HSE06 predicts that ZnMnNCl (No. 156) has a calculated E_g of 0.0 eV.

PBEsol predicts that delta-titanium dihydride (-4.5% biaxial strain parallel to (001)) has a V/N of 7 Å3/atom. In the lab, unstrained TiH2 (Fm-3m) shows a volume of 7.42 Å³/atom (diffraction).

r2SCAN gives Rh2CuZn4Sn (R3m) a shear modulus of elasticity of 40 GPa and a modulus of elasticity in tension of 111 GPa.

r2SCAN gives PtTe (No. 166) an ω_p,min over all directions of 3.11 eV, a largest principal value of the plasma frequency tensor of 5.32 eV, an rms group velocity of electrons at the Fermi energy of 6.39 10⁵ m/s, a ρλ product of 14.7 10⁻¹⁶ Ω m², a resistivity × electron MFP, best axis of 11.7 10⁻¹⁶ Ω m² and a resistivity × electron MFP, worst axis of 30.9 10⁻¹⁶ Ω m².